Crystal & Space group & Case & Functional & Remark & Result & lab value \\
\hline
SiGe & P-3m1 & uniaxial strain ε = +1.2% along [0001] & Tersoff (force field) & - & energy relative to the unstrained cell 1.504 meV/atom; uniaxial stress, positive in tension 1.886 GPa & - \\
W-Ni compound WNi4 & I4/m & - & r2SCAN & - & net magnetic moment 0.00 μB per atom & - \\
TiTc & Pm-3m & - & PBEsol & - & bulk modulus 222 GPa & - \\
Ni9In5 & P-6m2 & - & r2SCAN & - & net magnetic moment 0.00 μB per atom & - \\
LiMn2O2(AsO4) & P-1 & - & r²SCAN+U & - & formation energy -1.90 eV per atom & - \\
GaAsP2 & Cm & isolated sheet, 1L nanosheet & PET-OMat-S+D3(BJ) (machine-learned potential) & - & cleavage energy 0.73 J/m² & - \\
Heusler FeCo2Ge & Fm-3m & - & SevenNet-l3i5 (machine-learned potential) & - & formation energy -0.23 eV per atom & formation enthalpy = -46.39 kJ/mol, or -0.1202 eV/atom (powder, 298 K, high-temperature direct synthesis calorimetry) \\
zinc-blende CdSe & F-43m & at 4.5 GPa & HSE06 & - & calculated band gap 1.41 eV & CdSe (sphalerite, F-43m) at ambient pressure: band gap = 1.7 eV (300 K, direct) \\
Sn2S3Te & P3m1 & V_Sn⁰ (next to 6 S), supercell of 24 atoms & r²SCAN+D3(BJ) & doubtful: the cell, or its vacuum, may be too small for this result & density of states within about 0.4 eV of the Fermi level 0.236 states/eV per atom & - \\
calcium thorium telluride (CaThTe3) & C2/m & - & r2SCAN & - & volume 39.0 Å³ per atom & - \\
magnesium rhodium germanide (MgRh2Ge) & Fm-3m & - & a learned potential, quasi-harmonic to first order, on a structure that the potential relaxed and DFT didn't & - & mean linear thermal expansion at 300 K by a learned potential 11.1 10⁻⁶/K; mean linear thermal expansion from 300 to 1000 K by a learned potential 11.7 10⁻⁶/K; mean Grüneisen parameter at 300 K by a learned potential 2.17; thermal pressure coefficient at 300 K by a learned potential 6.04 MPa/K; thermal expansion along a at 300 K by a learned potential 11.1 10⁻⁶/K; thermal expansion along b at 300 K by a learned potential 11.1 10⁻⁶/K & - \\
α-CaH2 & - & F_i⁰, supercell of 24 atoms & PBE & - & net spin moment of the cell 1 μB; largest spin moment on one atom 0.071 μB & - \\
GeB5O7F3 & Cc & - & at 0 K, PBEsol & - & largest clamped Pockels coefficient r 9.02 pm/V; largest clamped n³r 44.5 pm/V; largest clamped n³r over the permittivity along the field 5.29 pm/V & - \\
Al-Ta compound AlTa & P3m1 & cell parameters taken from AlW & r2SCAN & - & calculated band gap 0.00 eV & unstrained AlTa (phase not stated): band gap = 0 eV (metallic, no gap) \\
rock-salt LiF & - & - & HSE06@PBE & - & calculated band gap 11.41 eV & band gap = 14.0 eV \\
TiSiN & I-4m2 & - & PBEsol & - & lowest optical phonon at the zone centre (negative if imaginary) -342.6 cm⁻¹ & - \\